Compound  Symmetry  System  Theory  Remark  Result  experiment
RuK<sub>2</sub>Br<sub>4</sub>Cl<sub>2</sub>  C2/m, no. 12  -  r2SCAN+rVV10  -  zz component of the K electric-field-gradient tensor in its principal axis system -0.47 ×10²¹ V/m²; EFG asymmetry parameter η at the K site 0.88; absolute value of eQV_zz/h at the potassium nucleus 0.683 MHz; K NQR frequency ν<sub>NQR</sub> (highest line) 0.382 MHz; zz component of the Ru electric-field-gradient tensor in its principal axis system 17.1 ×10²¹ V/m²; EFG asymmetry parameter η at the Ru site 0.02  -
AlPd<sub>4</sub>MgSc<sub>2</sub>  P4/mmm, no. 123  (001)-oriented surface, terminated by a half layer of ScMg over 2 Pd  DFT-r2SCAN  -  surface energy 1.70 J/m²  -
Ti3TaAl2C2  P-3m1  on the lattice of Hf3TaAl2C2  DFT-PBEsol  -  DOS within ~0.4 eV of E<sub>F</sub> 0.396 states/eV per atom  -
3R-AgNiO2  R-3m  -  r2SCAN+U  -  compression modulus 155 GPa  -
Ti3Se4  C2/m  +1.2% shear strain between [010] and [001]  r2SCAN-L  -  calculated E<sub>gap</sub> 0.00 eV  unstrained Ti3Se4 (C2/m): band gap = 0 eV (metallic, no gap)
La4CoSnBi  Cmcm  -  DFT-r2SCAN  -  per-atom electron population of the occupied Sn(5s) states 1.4; Sn 5s-band center vs. E<sub>F</sub> (occupied states) -6.81 eV; per-atom electron population of the occupied Sn(5p) states 3.2; Sn 5p-band center vs. E<sub>F</sub> (occupied states) -1.39 eV; per-atom electron population of the occupied Bi(6s) states 1.6; Bi 6s-band center vs. E<sub>F</sub> (occupied states) -10.79 eV  -
SnV<sub>5</sub>  Cmmm, no. 65  -  DFT (LDA)  -  DOS within ~0.2 eV of E<sub>F</sub> 0.965 states/eV per atom  -
AlZn<sub>4</sub>Pd<sub>5</sub>  P4/mmm, no. 123  -  optB88-vdW  -  DOS within ~0.2 eV of E<sub>F</sub> 0.336 states/eV per atom  -
Pt<sub>2</sub>Pd<sub>3</sub>Ba<sub>8</sub>  C2/m, no. 12  -  DFT-r2SCAN  -  Fermi-level density of states g(E<sub>F</sub>) in the presence of SOC 0.49 per eV per atom  -
BaCu8Mg2V6O26  Pm  -  r2SCAN shifted to the HSE06 gap  -  n at 589 nm along the indicatrix axis 7° from the crystallographic c axis 2.12; index of refraction for b-polarized light (589 nm) 2.14; index of refraction at 589 nm approximately perpendicular to the bc-plane 2.24  -
ordered GeSe<sub>1.5</sub>S<sub>0.5</sub>  Cm, no. 8  p-type conduction  HSE06 with spin–orbit coupling  -  peak thermoelectric power factor per relaxation time at room temperature 15 ×10¹⁰ W/(m K² s); peak thermoelectric power factor per relaxation time at 600 K 31 ×10¹⁰ W/(m K² s); peak thermoelectric power factor per relaxation time at 900 K 37 ×10¹⁰ W/(m K² s)  -
Sc3MgAg4  P4/mmm  -  DFT-r2SCAN  metallic, and in good metals electrons carry most of the heat  B/G 2.52; speed of sound (longitudinal) 4.48 km/s; shear-wave speed c<sub>s</sub> 2.28 km/s; mean sound velocity v<sub>m</sub> 2.56 km/s; T<sub>Debye</sub> 283 K; minimum lattice thermal conductivity 0.69 W m-1 K-1  -
diamond cubic Si  Fd-3m  Zn on Si's site next to interstitial C  DFT-HSE06  Zn_Si–C_i(0) can rearrange into a lower defect; Zn_Si–C_i(0) has rearranged away from the named sites; the host may rearrange around Zn_Si–C_i(0); Zn_Si–C_i can rearrange into a lower defect  magnetic moment (q = 0) 0 μB  -
a-As<sub>8</sub>Sb<sub>8</sub>Te<sub>84</sub> (at.%)  -  -  r2SCAN with HSE06's shift  a learned potential made the glass  optical constant n at 1550 nm 4.951  -
Zr<sub>6</sub>O<sub>3</sub>N  R-3, no. 148  -  DFT-r2SCAN  -  E<sub>form</sub> -2.16 eV/atom  -
AuBaF<sub>4</sub>  I4/mcm, no. 140  -  DFT-r2SCAN  -  E<sub>hull</sub> 71 meV/atom; energy of cohesion 4.11 eV/atom; crystal density 6.27 g cm⁻³; formation enthalpy with spin-orbit coupling -2.611 eV/atom  -